DFT results

tetragonal Cr$_{2}$B, Cl-for-B substitution (Cl$_{\mathrm{B}}$), with 12.5% chlorine; r2SCAN; lattice constant a: 5.145 Å; lattice constant c: 4.304 Å; mean distance from the doped site to its 10 nearest neighbours: 2.284 Å; change in volume per atom: 2.827 %
NbNiSi (Imma); r2SCAN; lattice constant a: 4.774 Å; lattice constant b: 4.892 Å; lattice constant c: 6.675 Å
alamosite (PbSiO$_{3}$); r2SCAN; lattice constant a: 11.25 Å; lattice constant b: 7.061 Å; lattice constant c: 13.02 Å; vs experiment: a = 11.195, b = 7.037 Å (single crystal, single-crystal X-ray diffraction, on the paper's own axes)
VNiGa (P$\bar{6}$m2), Si-for-Ga substitution (Si$_{\mathrm{Ga}}$), site fraction 1/12; PBEsol; lattice constant a: 4.044 Å; lattice constant c: 2.623 Å; mean distance from the doped site to its 11 nearest neighbours: 2.549 Å; change in volume per atom: -0.355 %